Simulation summary

Crystal & Space group & Case & Functional & Volume [Å³/atom] & experimental value \\
\hline
cubic TiAl3 & - & biaxial ε_∥ = -0.5%, (001) plane & HSE03 & 15.4 & - \\
Cs3TlMn2Cl8 (cesium thallium manganese chloride) & P-3m1 & - & r2SCAN+U+rVV10 & 34.1 & - \\
intermetallic Ti10Nb4Ga & C2/m & - & r2SCAN & 17.4 & - \\
intermetallic Nb3MoRu2 & P4/mmm & - & r2SCAN & 16.1 & - \\
HfCoAs & Pnma & - & r2SCAN & 14.6 & - \\
H4SnNCl3 & R3 & - & r2SCAN+D3(BJ) & 19.9 & - \\
Ca4La2AlInO2 & I4/mmm & - & LDA & 22.7 & - \\
Sc6Sn2BiTe3 & C2/m & - & r2SCAN+rVV10 & 25.6 & - \\
Mg6Cu16Si7-type Nb6Ni16Ge7 & - & - & r2SCAN & 12.6 & - \\
intermetallic Ba3GaAlSn2 & Imm2 & - & r2SCAN+D3(BJ)-ATM+SOC & 35.0 & - \\
Sc4CoZnAlGa & R3m & 1:1 superlattice & SevenNet-0 (machine-learned potential) & 18.1 & - \\
Li2ZnSe2 (lithium zinc selenide) & Pmm2 & - & r2SCAN+rVV10 & 19.6 & - \\
YCuSi (yttrium copper silicide) & P63/mmc & - & PET-OMat-S (machine-learned potential) & 18.5 & volume 18.49 Å³/atom (diffraction) \\
BaTeF6 & Fdd2 & - & r2SCAN & 16.1 & volume 16.11 Å³/atom (diffraction) \\
intermetallic Ni2In3 & P-3m1 & +2.4% uniaxial strain parallel to [0001] & PBEsol & 17.5 & unstrained Ni2In3 (P-3m1): volume 17.65 Å³/atom (diffraction) \\
zinc blende SnSi & - & - & GFN1-xTB (tight binding) & 27.4 & - \\